First-principles data

| Compound | Space group | System | Theory | Remark | Result | lab value |
|---|---|---|---|---|---|---|
| TlBi | P2_1/m | - | r2SCAN+rVV10 | - | density 11.08 g/cm³; cohesive energy 2.45 eV/atom; states at Fermi level 0.497 per eV per atom | - |
| Cu3PS4 | Pmn21 | - | r²SCAN | - | band edge's slope at 300 K (valence edge at a fixed lattice) 0.01 meV/K; band edge's zero point shift (valence edge at a fixed lattice) 19 meV; band edge's shift at 300 K (valence edge at a fixed lattice) 16 meV | - |
| Pd2Pt2Al | C2/m | on the lattice of Ni2Pt2Al | optB88-vdW | - | density of states within about 0.2 eV of the Fermi level 0.720 states/eV per atom | - |
| Ba4PtO6 | R-3c | hole carriers | r2SCAN + SOC | - | Seebeck coefficient at 900 K (doping 1e+18 per cm³) 767 μV/K; Seebeck coefficient at 900 K (doping 1e+19 per cm³) 569 μV/K; Seebeck coefficient at 900 K (doping 1e+20 per cm³) 371 μV/K; Seebeck coefficient at 900 K (doping 1e+21 per cm³) 180 μV/K | - |
| Hf3Pt4Bi2Sb2 | I-42m | holes | HSE06 + SOC | - | Seebeck coefficient at 300 K (doping 1e+18 per cm³) 516 μV/K; Seebeck coefficient at 300 K (doping 1e+19 per cm³) 322 μV/K; Seebeck coefficient at 300 K (doping 1e+20 per cm³) 151 μV/K; Seebeck coefficient at 300 K (doping 1e+21 per cm³) 43 μV/K | - |
| Ba2SrV2O8 | R3m | - | r²SCAN | has imaginary modes; without LO-TO splitting | top optical phonon 883 cm-1 | - |
| Y4InGa3 | Pmm2 | - | r²SCAN | - | field gradient Vzz (In) 6.59 ×10²¹ V/m²; field gradient's asymmetry (In) 0.89; quadrupole coupling size (In) 123 MHz; highest NQR line (In) 19.1 MHz | - |
| Rb3Cu3P2 | R-3m | - | r2SCAN+rVV10 | - | theoretical least direct gap 1.56 eV | - |
| FePt4 | C2 | - | r²SCAN | - | site moments (Fe) 3.50 μB | - |
| Ba6Y2W3O18 | R-3m | - | r²SCAN | - | mean phonon frequency (Ba) 96 cm-1; mean phonon frequency (Y) 212 cm-1; mean phonon frequency (W) 192 cm-1; mean phonon frequency (O) 395 cm-1 | - |
| SnTe | Pnma | temperature: 600, bands: hse06, carriers: electrons, doping: 19 | perturbation theory (r2SCAN) | - | electronic permittivity, as AMSET was given it 20.2 | - |
| calcium ruthenium trioxide | Pnma | - | r²SCAN | - | mean on site force constant (Ca) 119 N/m; mean on site force constant (Ru) 412 N/m; mean on site force constant (O) 165 N/m | - |
| Sc5CoRh4 | P4/mmm | - | r²SCAN | - | resistivity times mean free path along worst axis 53.8 ×10⁻¹⁶ Ω m² | - |
| Y2Pt4Al3Si | P-4m2 | - | r²SCAN | - | field gradient Vzz (Y) 5.21 ×10²¹ V/m²; field gradient's asymmetry (Y) 0.37; field gradient's asymmetry (Si) 0.00 | - |
| NbV2B | Cmcm | - | r²SCAN | - | shear modulus 122 GPa; Young's modulus 311 GPa; Poisson ratio 0.27; density 6.82 g/cm³; hydrostatic bulk modulus 226 GPa; universal anisotropy index 0.07 | - |
| Sr3UZr2N6 | C2/m | - | r²SCAN | - | net moment 0.00 μB/atom | - |
| PtNi | R-3m | +1% biaxial strain in the (11-20) plane, other dimensions held | PBEsol | - | lowest optical phonon at the zone centre (negative if imaginary) 127.6 cm⁻¹ | - |
| Sr2Hf7O16 | R-3 | - | r²SCAN | - | net moment 0.00 μB/atom | - |
| SrLaMnAlO6 | P63/mmc | - | r2SCAN+rVV10 | - | bulk modulus 185 GPa | - |
| orthorhombic BTO | - | sheared by +1.5% between the [010] and [001] axes | HSE06 | - | theoretical band gap 3.65 eV | unstrained BaTiO3 (P4mm): band gap = 3.25 eV |
| C20H16F8I4O4 | P-1 | - | r2SCAN+rVV10 | - | nearest neighbours (C–H) 1.09 Å; nearest neighbours (C–F) 1.33 Å; nearest neighbours (C–C) 1.38 Å; nearest neighbours (C–O) 1.42 Å; nearest neighbours (C–I) 2.09 Å | - |
| MgGaAlSe4 | I-4 | - | r2SCAN+rVV10 and r2SCAN | - | elastic constant (C16) 2.1 GPa | - |
| CrSbO5 | C2/c | - | r2SCAN+U | - | distance to the next valence band of its spin 0.00 eV | - |
| Pd4Al3 | R-3 | - | r²SCAN | - | electrons per atom (filled shells, Pd 4d) 9.4; band centre from the Fermi level (filled shells, Pd 4d) -3.73 eV; electrons per atom (filled shells, Al 3p) 2.1; band centre from the Fermi level (filled shells, Al 3p) -4.18 eV | - |
| Ga2BP2As | I-4m2 | - | PBEsol | without LO-TO splitting | top optical phonon 635 cm-1 | - |
| P63/mmc MoSe2(0001) on Cmcm Ta3N5(110) | - | - | r2SCAN+rVV10 with HSE06 band edges | - | valence offset (film less substrate) 0.420 eV; conduction offset (film less substrate) -0.414 eV | - |
| Mn2Ga6P | Pmm2 | - | r²SCAN | - | energy of formation -0.15 eV/atom | - |
| SrCaSi | F-43m | - | HSE06 | - | lattice constant a 7.407 Å; density 2.546 g/cm³; mean distance to the nearest neighbour 3.207 Å; shortest distance between two atoms 3.207 Å | - |
| MoRu2Al6 | Fmmm | +1% biaxial strain in the (001) plane | r²SCAN | - | longest distance from Mo to its first shell of neighbours 3.192 Å; strain normal to the (001) plane -0.814 % | - |
| CuB3SeS3 | C2/m | - | r²SCAN | - | volume 15.1 Å³/atom | - |
| NbNi2Al | P4/mmm | - | PBEsol | - | lowest optical phonon at the zone centre (negative if imaginary) 163.6 cm⁻¹; resistivity from phonons at 300 K (in the basal plane) 9.952 μΩ cm; resistivity from phonons at 300 K (along c) 15.27 μΩ cm; electron-phonon coupling constant λ 0.346; electrons' mean free path at 300 K 8.076 nm | NbNi2Al (Fm-3m): electron–phonon coupling constant = 0.514 (by McMillan's formula, quoted from da Rocha 1999) |
| AgCrOF4 | P-1 | - | r2SCAN+U | - | log moment slope with log volume 0.00; hydrostatic bulk modulus 48.8 GPa | - |